Computed values

PET-OMAD-S (machine-learned potential) predicts that Nb2AlC MAX phase (P63/mmc) (+2.4% uniaxial strain along [0001]) has a total energy per atom referenced to zero strain of 5.817 meV/atom and a σ (uniaxial, tension positive) of 5.373 GPa.
r2SCAN+rVV10 predicts that CaIn4I6 (P4/mnc) has a mass per unit volume of 5.14 g/cm3, a ΔE vs. competing phases of 23 meV/atom and an E<sub>coh</sub> per atom of 2.82 eV per atom.
PET-OMat-S (machine-learned potential) gives wurtzite SiC (+0.8% biaxial strain in the (0001) plane) a cell volume per atom of 10.7 A^3/atom. In experiments on unstrained SiC (P63mc), the volume is 10.34 Å³/atom (diffraction).
r2SCAN+rVV10, at 0 K, by one route gives Ti<sub>3</sub>K<sub>5</sub>O<sub>6</sub>F<sub>5</sub> (P2<sub>1</sub>/m) a spontaneous polarization of 0.0 μC/cm2.
PET-OMat-S+D3(BJ) (machine-learned potential) predicts that a sheet of β-InSe (P63/mmc) (1 layer) has a cleavage energy of 0.31 J m-2.
a learned potential, on a structure that the potential relaxed and DFT didn't predicts that BaLi<sub>4</sub>Te<sub>2</sub> (R-3m) has a volume after relaxation with a machine-learning interatomic potential instead of DFT of 24.74 A^3/atom, a MLFF formation energy E<sub>form</sub> of the MLFF-optimised structure without DFT re-optimisation of -1.001 eV per atom and a ΔE<sub>MLIP</sub> vs. competing phases (MLIP-relaxed, not DFT-relaxed) of 117 meV/atom.
r2SCAN gives NaLi2Ba3F9 (P63/mmc) a magnetic moment of 0.00 μB/atom.
PBE gives 1-nm TiN containing (Al, S) co-doped Σ5(210) grain boundaries a Cu solution energy of 0.955 eV, an activation energy for copper migration of 0.895 eV and a grain boundary energy (GBE) of -0.677 J m-2.
r2SCAN predicts that Ti<sub>2</sub>LuNaO<sub>6</sub> (Pmn2<sub>1</sub>) has a cell volume per atom of 10.8 A^3/atom.
PBEsol predicts that famatinite Cu3SbS4 (I-42m) (at 12 GPa) (remark: doubtful) has a phonon contribution to the basal-plane electrical resistivity at 300 K of 119.0 micro-ohm cm, a c-axis electron-phonon resistivity at 300 K of 174.7 micro-ohm cm, an electron-phonon coupling parameter of 0.294 and a mean free path of electrons at 300 K of 6.718 nm.
PBEsol gives VW (Pm-3m) a cell volume per atom of 14.2 A^3/atom.
PBE+rVV10L gives 1T-SnS<sub>2</sub> a calculated electronic band gap of 1.38 eV. As measured, it has a band gap of 2.28 eV (single crystal, 300 K, indirect, XPS and IPES).
PBE predicts that zinc-blende AlAs (F-43m) (-3% biaxial strain in the (001) plane, other dimensions held) has a static dielectric constant ε<sub>0</sub> of 11.0. Experiment gives unstrained AlAs (zincblende, F-43m) a static permittivity of 10.1 (298 K).
r2SCAN gives BeFe<sub>3</sub>Ti<sub>2</sub> (P6<sub>3</sub>/mmc) a ΔH<sub>f</sub> of -0.22 eV per atom.
r2SCAN gives LiCs<sub>2</sub>PO<sub>4</sub> (Cmc2<sub>1</sub>) a mass per unit volume of 4.30 g/cm3, a ΔE vs. competing phases of -20 meV/atom and an E<sub>coh</sub> per atom of 4.66 eV per atom.
r2SCAN predicts that Li2GeN2 (I4/mmm) has an electron band mass of 0.46 mₑ.